Q: What does Boltzmann equation in PET-OMat, on a structure that the potential relaxed and DFT didn't give for ZnGa2O4 in Fd-3m (temperature: 300)?
A: The wave-like tunneling fraction of κ_L at 300 K from the Boltzmann transport equation with a machine learning potential is 4.00 %, the fractional four-phonon scattering rate Γ_4/Γ_tot of heat-carrying phonons at 300 K from the Boltzmann transport equation (BTE) using an ML interatomic potential is 4.0 %, the phonon mean free path at 50% cumulative lattice thermal conductivity at 300 K (BTE, machine-learning potential) is 107.1 nm, the a-axis lattice thermal conductivity at 300 K (BTE, machine-learned potential) is 18.52 W/(m K), the lattice thermal conductivity along the b axis at 300 K from the Boltzmann transport equation with a machine-learning potential is 18.52 W/(m K) and the c-axis lattice thermal conductivity at 300 K from the Boltzmann transport equation with a machine-learned potential is 18.52 W/(m K).
As measured, ZnGa2O4 (Fd-3m) has a thermal conductivity of 22.9 W/(m K) (single crystal, 295 K, 2-omega method) and a thermal conductivity of 22.1 W/(m K) (spinel, single crystal, 298 K).